Measurements on TaSe2 (P63/mmc) find a volume of 21.58 Å³/atom (diffraction). Calculations on 1T-tantalum(IV) selenide in P-3m1, No. 164 with r2SCAN yield an average volume per atom of 23.2 Å³ per atom.
Calculations on LiHSe (lithium hydroselenide) in Ama2, No. 40 with PBE0 yield an average volume per atom of 18.4 Å³ per atom.
With r2SCAN, we obtain for AlLi5Se4 in P-42m, No. 111 an average volume per atom of 19.9 Å³ per atom.
Calculations on Bi3Rh3Nb2Mg in Cc, No. 9 with r2SCAN yield an average volume per atom of 20.9 Å³ per atom.
With r2SCAN, we obtain for Si4Ge3Sn in Pmm2, No. 25 (under biaxial strain of +4.5% in the (010) plane) an average volume per atom of 24.4 Å³ per atom.
With optB86b-vdW, we obtain for NbTaGe in Fmmm, No. 69 an average volume per atom of 16.8 Å³ per atom.
Calculations on Co4ZrSc5 in P4/mmm, No. 123 with r2SCAN yield an average volume per atom of 17.2 Å³ per atom.
Calculations on PbMg2O4 in C2/m, No. 12 with r2SCAN yield an average volume per atom of 12.1 Å³ per atom.
Calculations on Cu3Li4O6 in Cm, No. 8 with r2SCAN yield an average volume per atom of 10.1 Å³ per atom.
With r2SCAN, we obtain for PtIr3La2Ge4 in P-4m2, No. 115 an average volume per atom of 18.9 Å³ per atom.
Calculations on GaCu2Zr in Fm-3m, No. 225 (-1.5% [111] uniaxial strain) with r2SCAN yield an average volume per atom of 14.7 Å³ per atom.
With optB88-vdW, we obtain for CuRh3Mg4 in R-3m, No. 166 an average volume per atom of 15.0 Å³ per atom.
With r2SCAN, we obtain for Be2MgO3 in P6_1, No. 169 an average volume per atom of 8.5 Å³ per atom.
With vdW-DF-cx, we obtain for Mo4Ta2C3N3 in P3m1, No. 156 an average volume per atom of 10.2 Å³ per atom.
Calculations on AgSb3S5 in C2/m with r2SCAN yield an average volume per atom of 23.7 Å³ per atom.
Calculations on Sn3Ag2Ni2 in Amm2, No. 38 with LDA yield an average volume per atom of 18.1 Å³ per atom.
With r2SCAN, we obtain for AlInB2Sb4 in Pmm2, No. 25 an average volume per atom of 24.7 Å³ per atom.
With HISS+SOC, we obtain for AlWNbTi in P4mm, No. 99 (7.5 GPa) an average volume per atom of 15.7 Å³ per atom.
Calculations on SnHgAg2Te2Se2 in C2, No. 5 with r2SCAN+rVV10 yield an average volume per atom of 30.2 Å³ per atom.
When Ca2AsI (R-3m) is measured, the volume is 31.10 Å³/atom (diffraction). Calculations on Ca2AsI in R3m with r2SCAN yield an average volume per atom of 31.7 Å³ per atom.
Experiment gives InN (P63mc) a volume of 15.39 Å³/atom (diffraction). Calculations on cubic indium mononitride with N12 yield an average volume per atom of 15.4 Å³ per atom.
Calculations on Ba2RhPdSn4 in Amm2 (at 6 GPa) with BEEF-vdW yield an average volume per atom of 25.4 Å³ per atom.
When C6H8GdNO9S (P-1) is measured, the volume is 11.00 Å³/atom (293 K, diffraction). Calculations on C6H8GdNO9S in P-1 with r2SCAN+rVV10 yield an average volume per atom of 10.6 Å³ per atom.
Calculations on Ag3Ni4Co in Cmmm, No. 65 with PBEsol yield an average volume per atom of 12.7 Å³ per atom.
As measured, Al4La5Br4 (I4/mcm) has a volume of 26.61 Å³/atom (diffraction). Calculations on Al4La5Br4 in I4/mcm, No. 140 with r2SCAN+rVV10 yield an average volume per atom of 26.6 Å³ per atom.
Calculations on ZnFrBr3 in C2/m, No. 12 with r2SCAN+rVV10 yield an average volume per atom of 35.3 Å³ per atom.
When MgS (Fm-3m) is measured, the volume is 17.61 Å³/atom (diffraction). With r2SCAN+D3(BJ), we obtain for zinc-blende magnesium monosulfide an average volume per atom of 22.4 Å³ per atom.
With rMS-RPBEl, we obtain for SnSc3P2 in P6_3/mmc, No. 194 an average volume per atom of 21.2 Å³ per atom.
With r2SCAN+rVV10, we obtain for Ga4AlBN6 in R3 an average volume per atom of 10.1 Å³ per atom.
Calculations on NaLiHfCl6 in P-31c with r2SCAN+rVV10 yield an average volume per atom of 23.6 Å³ per atom.
With HSE12, we obtain for NiCu2Pt6Co3 in C2/m, No. 12 an average volume per atom of 14.0 Å³ per atom.
Calculations on chalcopyrite MgSiN2 in I-42d (+4.5% uniaxial strain along [110]) with PET-OMat-S (machine-learned potential) yield an average volume per atom of 10.9 Å³ per atom.